First-principles data

- orthorhombic Cu₂RbSe₄Ta [Ama2, #40]: DFT (PBE) formation energy per atom -0.76 eV/atom
- cubic AlLuMnTc [F4̄3m, #216]: DFT (PBE) formation energy per atom -0.04 eV/atom
- cubic boron nitride [F4̄3m, #216]: DFT (r2SCAN) formation energy per atom -1.30 eV/atom; vs expt.: formation enthalpy -266.9 kJ/mol (powder, 298.15 K, fluorine bomb calorimetry)
- monoclinic FO₂Os [Cc, #9]: r2SCAN+rVV10 formation energy per atom -1.37 eV/atom
- orthorhombic AgCuMn₂PbTe₄ [Fmm2, #42]: DFT (r2SCAN) formation energy per atom -0.31 eV/atom
- monoclinic BCa₂N₅ [C2/m, #12]: r2SCAN+rVV10 formation energy per atom -0.89 eV/atom
- NiPdSb [P4/nmm]: DFT (PBE) formation energy per atom -0.27 eV/atom
- LiCuVF7 [C2]: r2SCAN+U formation energy per atom -2.69 eV/atom
- hexagonal B₇C₅Li₆ [P6̄2m, #189]: DFT (PBE) formation energy per atom -0.29 eV/atom
- monoclinic AsO₈Ru₂Tl [C2, #5]: DFT (r2SCAN) formation energy per atom -1.08 eV/atom
- monoclinic NiO₅SiTi [Cc, #9]: r2SCAN+U formation energy per atom -2.69 eV/atom
- rhombohedral As₂CaSn₂ [R3̄m, #166]: r2SCAN+rVV10 formation energy per atom -0.63 eV/atom